Calculated properties

orthorhombic BaSrMgAsP (space group Cmc2₁)
functional: r2SCAN with spin–orbit coupling
spin-orbit split-off energy: 0.17 eV
valence-band spin-splitting energy: 22 meV
valence-band spin-splitting coefficient α: 0.54 eV Å
conduction band spin-splitting energy: 0.00 meV

rhombohedral GdSiO (space group R3̄m)
functional: r2SCAN
Gd 5d PDOS per atom integrated over occupied states: 1.4
mean energy of the filled gadolinium 5d states measured from the valence band edge: -4.67 eV
Gd 4f PDOS per atom integrated over occupied states: 7.1
mean energy of the filled gadolinium 4f states measured from the valence band edge: -5.15 eV
Si 3p PDOS per atom integrated over occupied states: 2.9
mean energy of the filled silicon 3p states measured from the valence band edge: -3.32 eV

AgCuZnSnSe4 (space group I-4), electrons
functional: r2SCAN with spin–orbit coupling
remark: The undoped crystal's own electrons and holes change the coefficient by 10 μV/K or more up to 10¹⁸ per cm³ at 600 K and up to 10¹⁹ at 900 K, and the second set's often at heavier doping and lower temperature too. Those values hang on the gap, and on giving electrons and holes the same relaxation time. r2SCAN usually makes a gap too narrow. HSE06 gives these bands a gap of 0.75 eV
thermopower at 300 K for a doping level of 1e+18 cm⁻³: -123 uV/K
thermopower at 300 K for a doping level of 1e+19 cm⁻³: -52 uV/K
thermopower at 300 K for a doping level of 1e+20 cm⁻³: -55 uV/K

rhombohedral NbO₂ (space group R3m)
functional: LDA
DOS near EF (about ±0.2 eV): 0.763 states/eV per atom
average band velocity magnitude at EF: 2.285 10⁵ m/s

monoclinic YAu₈Zn₂ (space group C2/m)
functional: r2SCAN
unscreened Drude plasma frequency ħω_p: 4.76 eV
lowest unscreened intraband plasma energy over electric-field directions: 4.43 eV
plasmonic figure of merit −ε′/ε″ at 633 nm: 0.73
solar absorptance of an opaque sample: 30 %
VLT (10 nm film): 22 %
spectral extent of optical hyperbolicity: 0.00 eV

trigonal BaRuSbO₆ (space group P312)
functional: r2SCAN shifted to the HSE06 gap
calculated onset energy in excess of the band gap Eg: 0.13 eV
lowest photon energy with direct absorption coefficient α_dir ≥ 10 μm⁻¹: 3.03 eV
absorption coefficient at 589 nm from direct transitions: 0.00 per μm
ideal PCE at 0.5 μm absorber thickness (direct transitions only): 9.6 %

orthorhombic Sr₂SnS₄ (space group Ama2), strontium-site vacancy (VSr), 4b (0.25 0.19 0.46), allowed μi giving the lowest defect E_form
functional: r2SCAN+rVV10 with HSE06 band edges
remark: further charges may be stable
formation energy E_f of the defect with charge +4 for a Fermi level at the top of the valence band: 0.87 eV
formation energy E_f of the defect with charge +2 for a Fermi level at the top of the valence band: 1.07 eV
formation energy E_f of the defect with charge 0 for a Fermi level at the top of the valence band: 2.22 eV
formation energy E_f of the defect with charge -2 for a Fermi level at the top of the valence band: 4.61 eV

monoclinic AgBi₂ (space group C2/m)
functional: r2SCAN+rVV10
volume: 27 A^3/atom

(201) monoclinic LiNi₄O₅ surface (space group C2/m)
functional: r2SCAN
surface energy γ: 1.2 J m-2

tetragonal ordered Hf₁.₅Ti₀.₅Rh (space group P4/mmm)
functional: vdW-DF2
enthalpy of formation: -0.6 eV/atom

monoclinic VS₃O₉ (space group Cc)
functional: HSE06
high-frequency dielectric constant: 5.91
index of refraction (n): 2.43
birefringence δ: 1.714
normal-incidence reflectance below the band gap: 0.174
electronic polarisability: 26.6 Å³ per formula unit

cuprite Cu₂O, chlorine-vacancy pair (ClO–VO)
functional: r2SCAN
remark: the host may rearrange around Cl_O(-1)
complex binding energy (positive if bound) for Cl_O′ + V_O× -> (Cl_O-V_O)′: 0.21 eV

triclinic Si₂C₃H₆Cl₄ (space group P1̄)
functional: r2SCAN+rVV10 shifted to the HSE06 gap
lowest photon energy with direct absorption coefficient α_dir ≥ 1 μm⁻¹: 6.82 eV
calculated onset energy in excess of the band gap Eg: 0.25 eV
lowest photon energy with direct absorption coefficient α_dir ≥ 10 μm⁻¹: 7.70 eV
absorption coefficient at 589 nm from direct transitions: 0.00 per μm
ideal PCE at 0.5 μm absorber thickness (direct transitions only): 0.0 %

chalcopyrite AgGaTe₂, native gallium interstitial (Gaᵢ)
functional: r2SCAN+rVV10 with HSE06 band edges
(+/0) donor level above the valence band: 1.24 eV
(+/0) donor level below the conduction band: 0.01 eV

hexagonal Sc₃Au₅ (space group P6̄2m)
functional: r2SCAN
real part of the dielectric constant at a wavelength of 633 nm: 1.9
imaginary dielectric function ε2(633 nm): 16

NiTiWO6 (space group P-31c)
functional: r2SCAN+U
enthalpy of formation: -2.3 eV/atom

C3H5LiO2 (space group P21/c)
functional: r2SCAN+rVV10
remark: without LO-TO splitting
highest optical phonon frequency at Γ: 3112 cm⁻¹

Pt(001) on TiO2(100) (rutile structure)
functional: r2SCAN+rVV10
remark: this method failed a lab check: a work of adhesion's change between two substrates
separation work: 0.87 J m-2
work of adhesion (capped at twice the metal surface energy): 0.87 J m-2
equilibrium wetting angle θeq: 131 degrees

orthorhombic Si (space group Imma)
functional: r2SCAN
CBM effective mass: 0.32 m_0
measured: Si (phase not stated): electron mass 0.19 m_e (light electrons (smaller of two masses))

tetragonal La₂Ni₄Ge₃P (space group P4mm)
functional: r2SCAN
bulk modulus B: 114 GPa

ilmenite-type ZnGeO₃ (space group R3̄), CB electrons
functional: PBEsol on HSE06 bands
highest phonon energy ħω_max: 88 meV

tetragonal Ti₂CrZn (space group P4/mmm)
functional: SCAN
calculated energy band gap: 0.0 eV

TiTaAl, (101̄0) slab, thickness ~8 Å, Ga replacing the outermost Al atoms
functional: mBEEF
DOS near EF (about ±0.2 eV): 0.872 states/eV per atom

orthorhombic La₂Pt (space group Pnma)
functional: r2SCAN
λ_dip (reflectance): 390 nm
R_min at the reflectivity dip: 32 %

tetragonal KFe₂As₂ (space group I4/mmm)
functional: r2SCAN
bulk modulus B: 36 GPa
measured: bulk modulus 40 GPa (tetragonal ThCr2Si2-type, powder, 300 K, high-pressure synchrotron XRD)

tetragonal YV₄Fe₈ (space group I4/mmm)
functional: r2SCAN
mean atoms-in-molecules (AIM) charge on Y: 1.64 e
mean atoms-in-molecules (AIM) charge on V: 0.65 e
mean atoms-in-molecules (AIM) charge on Fe: -0.53 e

Y12Ni6Pb (space group Im-3)
functional: PBEsol
bulk modulus B: 63 GPa

tetragonal Ti₃RuNiCu (space group P4mm)
functional: AM05
DOS near EF (about ±0.4 eV): 1.072 states/eV per atom

tetragonal Mn₅ZnGa₂ (space group I4/mmm)
functional: HSE06
DOS near EF (about ±0.2 eV): 0.346 states/eV per atom
spin polarisation near the Fermi level: -28.79 %
maximum site-projected spin moment: 3.663 Bohr magnetons

monoclinic La₂(HPO₃)₃·H₂O (space group C2/c)
functional: r2SCAN
minimum H–O interatomic distance: 0.96 Å
minimum H–P interatomic distance: 1.39 Å
minimum P–O interatomic distance: 1.51 Å
minimum La–O interatomic distance: 2.44 Å

trigonal CaMg₂As₂ (space group P3̄m1)
functional: r2SCAN
dE_g/dT at 300 K: -0.17 meV/K
energy gap shift due to zero-point motion: -64 meV
ΔEg at 300 K relative to the static-lattice gap: -91 meV
band gap shift ΔEg at 300 K relative to 0 K: -27 meV
mean ε∞: 7.70

NaMgIn2Br5 (space group Cmc21)
functional: r2SCAN+rVV10
magnitude of e²qQ/h at the Mg site: 1.04 MHz
highest NQR transition frequency for Mg: 0.278 MHz